DFT results

1. Sn5C4O (Immm), +1.5% biaxial strain in the (001) plane: HSE06 hybrid DFT volume 14.0 Å³ per atom
2. Zr₂TiNb (P4/mmm, #123): r2SCAN meta-GGA volume 20.9 Å³ per atom
3. Hf₂CoSi₂ (C2/m, #12), (001) plane strained biaxially by -1.5%: r2SCAN meta-GGA volume 15.0 Å³ per atom
4. Ba₃AlS₄Br (Pnma, #62): r2SCAN+rVV10 volume 28.0 Å³ per atom; vs experiment: volume = 27.84 Å³/atom (296 K, diffraction)
5. Rb₂Li₂PaS₄ (C2/m, #12): r2SCAN+rVV10 volume 24.6 Å³ per atom
6. CsSmS₂ (R-3m, #166): r2SCAN+rVV10 volume 29.9 Å³ per atom
7. Ba2MgAg3Bi4 (P-4m2): r2SCAN+rVV10 volume 29.4 Å³ per atom
8. Sr2PtAl (Amm2): r2SCAN meta-GGA volume 30.0 Å³ per atom
9. Li₃Y₂PuSe₆ (C2/m, #12): r2SCAN meta-GGA volume 23.6 Å³ per atom
10. HfNbMo₂ (P4/mmm, #123): WC volume 17.1 Å³ per atom
11. BaSr₈La₃O₁₂ (P4/mmm, #123): r2SCAN meta-GGA volume 17.4 Å³ per atom
12. Zr₄MoC₅ (R-3m, #166): DFT (PBEsol) volume 12.1 Å³ per atom
13. MgSc₂GeO₆ (R3, #146): r2SCAN meta-GGA volume 10.6 Å³ per atom
14. Ag₂ZnCoS₃ (Ima2, #46): r2SCAN+rVV10 volume 17.8 Å³ per atom
15. Co₄In₃Sn₂Sb (P3m1, #156): vdW-DF-C09 volume 18.4 Å³ per atom
16. IrNiCu₃Al₅ (P4mm, #99): r2SCAN meta-GGA volume 12.8 Å³ per atom